Computed values

crystal	space group	case	measured	method	remark	result
Tb₃Al	Pm3̄m	-	-	DFT-r2SCAN	metallic, and in good metals electrons carry most of the heat	ratio of bulk to shear moduli (K/G) 1.45; longitudinal sound velocity 3.56 km s⁻¹; S-wave velocity V_S 2.13 km s⁻¹; average speed of sound 2.36 km s⁻¹; Debye temperature (Θ_D) 234 K; amorphous limit of the lattice thermal conductivity 0.48 W m-1 K-1
ordered Hf₀.₂₅Zr₀.₇₅Se₂	R3̄m	-	-	r2SCAN+rVV10	without LO-TO splitting	highest-frequency Γ mode without LO–TO splitting 261 1/cm
LuCuSb₂	P4/nmm	-	-	DFT-r2SCAN	-	reflectance (λ = 450 nm) 49 %; reflectance (λ = 550 nm) 47 %; reflectance (λ = 633 nm) 49 %; reflectance (λ = 650 nm) 49 %
La6N4SeS	C2/m	-	-	r2SCAN-L	-	density of states within about 0.4 eV of the Fermi energy 0.261 states/eV per atom
rutile germanium dioxide	-	+1.6% uniaxial strain along [110]	unstrained GeO2 (rutile, P42/mnm): band gap 4.68 eV	GLLB-SC	-	calculated E_g 3.47 eV
otavite (cadmium carbonate)	-	at 3 GPa	CdCO3 (R-3c) at ambient pressure: refractive index 1.605 (at 589 nm, along c, tabulated mineral optical data)	HSE06+BSE	-	binding energy of the lowest zero-momentum exciton 0.973 eV; index of refraction at 589 nm (excitons included) 1.912
hexagonal-diamond germanium	P6₃/mmc	started as lonsdaleite	-	RPA@r2SCAN	-	energy relative to the diamond cubic phase 17.61 meV atom⁻¹
Sr₂Pt₄InSb₃	P4̄m2	-	-	DFT-r2SCAN	-	electronic density of states at the Fermi level N(E_F) 0.49 per eV per atom
Si₃₁.₁Ca₈.₃O₄₁.₃N₁₉.₄ glass	-	-	-	r2SCAN+rVV10	a learned potential made the glass	Born effective charge averaged over Ca atoms 2.40 e; Born effective charge averaged over N atoms -2.15 e; Born effective charge averaged over O atoms -1.85 e; Born effective charge averaged over Si atoms 3.16 e
CaMg₈Rh₄	I4/mmm	-	-	DFT-r2SCAN	-	hyperbolic bandwidth 0.00 eV; interband ε_2 averaged over 800–2500 nm 27
platinum ditelluride	P3̄m1	+1.5% shear strain between [1-100] and [11-20]	PtTe2 (layered 1T, P-3m1): band gap 0.5 eV (monolayer, scanning tunneling spectroscopy)	WC	-	calculated E_g 0.00 eV
EuAl2Ge	Pnma	(001) surface, ending in Al over EuGe	-	DFT-r2SCAN	-	average surface stress (f_xx + f_yy)/2 (positive in tension) 0.8 N/m
Ir₃Ga₂S₂	R3̄m	-	-	DFT-r2SCAN	-	Drude plasma frequency 3.42 eV; RMS Fermi velocity 3.78 ×10⁵ m/s; bulk resistivity × electron mean free path 16.7 ×10⁻¹⁶ Ω m²; smallest intraband plasma frequency 3.39 eV; ω_p,max 3.43 eV; resistivity × MFP along the best axis 16.2 ×10⁻¹⁶ Ω m²
rhodium(III) bromide	C2/m	at 300 K	-	r2SCAN+rVV10	-	lattice thermal conductivity κ_L in the a direction 7.5 W m-1 K-1; b-axis lattice thermal conductivity 7.3 W m-1 K-1; LTC along the c-axis 1.8 W m-1 K-1
Y2FeAgC	P4/mmm	-	-	DFT-r2SCAN	-	number of 2p electrons per carbon atom in filled states 3.5; normalized first moment of the occupied C 2p projected density of states about E_F -3.04 eV
Gd₂YMg₃Pd₂Au	Amm2	-	-	DFT-r2SCAN	-	shortest Mg–Au distance 2.76 angstrom; shortest Mg–Pd distance 2.87 angstrom; shortest Gd–Pd distance 3.04 angstrom; shortest Y–Pd distance 3.05 angstrom
La₃Mg₂Ag₃	P6₃/mcm	-	-	DFT-r2SCAN	-	hyperbolic bandwidth 0.00 eV; interband ε_2 averaged over 800–2500 nm 43
tetragonal calcium tungstate	-	-0.75% biaxial strain in the (001) plane	unstrained CaWO4 (scheelite, I41/a): refractive index 1.92 (at 589 nm, mean index)	HSE06+BSE	-	binding energy of the lowest zero-momentum exciton 1.405 eV; spectral position of the lowest-energy bright exciton 4.611 eV; index of refraction at 589 nm (excitons included) 2.053
SrPdP	P6̄m2	-	-	DFT-r2SCAN	-	interband contribution to ε_2 at 3 eV 4.8; interband contribution to ε_2 at 5 eV 6.2
ordered In₀.₈₇₅Ga₀.₁₂₅Se	P3m1	-	-	HSE06+D3(BJ)	-	calculated maximum bandgap in the neighbourhood of the Fermi energy 1.103 eV; calculated gap between the highest occupied and lowest unoccupied levels 1.103 eV
C₆H₄MoN₆O₈Zn₂	I4̄2m	-	-	r2SCAN+rVV10	without LO-TO splitting	highest-frequency Γ mode without LO–TO splitting 3244 1/cm
Y₃Rh₈Sn	R3m	-	-	DFT-r2SCAN	-	interband contribution to ε_2 at 3 eV 16; interband contribution to ε_2 at 5 eV 8.8
Ga₃AsTe₂Se	Cm	hole transport	-	HSE06 + spin-orbit coupling	-	max. power factor/τ (T = 300 K) 4.7 ×10¹⁰ W/(m K² s); max. power factor/τ (T = 600 K) 15 ×10¹⁰ W/(m K² s); max. power factor/τ (T = 900 K) 27 ×10¹⁰ W/(m K² s)
Ti7Rh	Immm	-	-	DFT-r2SCAN	-	d ln M/d ln V 3.94
2H-WS2	P63/mmc	N on S's site next to Ta on W's site	-	DFT-HSE06	-	binding energy E_b (positive if bound) for N_S⁰ + Ta_W¹⁻ + h⁺ → (N_S-Ta_W)⁰ 0.25 eV; binding energy E_b (positive if bound) for N_S⁰ + Ta_W¹⁻ → (N_S-Ta_W)¹⁻ 0.00 eV; binding energy E_b (positive if bound) for N_S¹⁻ + Ta_W¹⁻ → (N_S-Ta_W)²⁻ -0.58 eV
SrAu₂Te₂	P3̄m1	-	-	r2SCAN+rVV10	-	modulus of rigidity 16.2 GPa; Young's modulus E 43.2 GPa; Poisson's ratio σ 0.33; ρ 8.32 g/cm^3; bulk modulus B 32.2 GPa; universal elastic anisotropy index 3.6
SrGd₂Co₂O₇	P2₁	-	-	r2SCAN+U	-	single-crystal elastic constant C11 204 GPa; single-crystal elastic constant C12 122 GPa; single-crystal elastic constant C13 126 GPa; single-crystal elastic constant C22 214 GPa; single-crystal elastic constant C23 127 GPa; single-crystal elastic constant C33 226 GPa
VNi₅As	P4/mmm	-	-	SevenNet-0 (machine-learned potential)	-	heat of formation -0.23 eV per atom
tungsten sulfoselenide	P3̄m1	point defect F_Se	-	r2SCAN+rVV10 with HSE06 band edges	-	zero-phonon line energy E_ZPL for capture of an electron by the defect with charge +1 0.85 eV; lattice reorganization energy λ (e⁻ capture, initial q = +1) 0.38 eV; mean energy of the phonons coupled to electron capture by a center of charge +1 24 meV; HR factor S, lower limit (e⁻ capture, charge state +1) 15.6; classical energy barrier to non-radiative electron capture by the defect in charge state +1 0.15 eV; luminescence band maximum for radiative capture of an electron by the defect with charge +1 0.47 eV
Sr₂RhAs	Amm2	-	-	r2SCAN+rVV10	-	real part of the dielectric function at 633 nm 3.5; ε″(633 nm) 18
barium zinc fluoride	Cmc2₁	conduction electrons	-	r2SCAN + spin-orbit coupling	-	Seebeck coefficient at 900 K and a carrier concentration of 1e+18 cm⁻³ -555 μV/K; Seebeck coefficient at 900 K and a carrier concentration of 1e+19 cm⁻³ -358 μV/K; Seebeck coefficient at 900 K and a carrier concentration of 1e+20 cm⁻³ -173 μV/K
Ca₂Pt₃PdSi₄	C222	point defect Ge_Si (site 2 of 3), 1 in 12	-	DFT-r2SCAN	-	lattice parameter a 5.930 angstrom; lattice parameter b 5.949 angstrom; c lattice constant 9.911 angstrom; mean dopant–neighbour distance over the 4 closest atoms 2.504 angstrom; volumetric strain based on volume per atom 0.675 %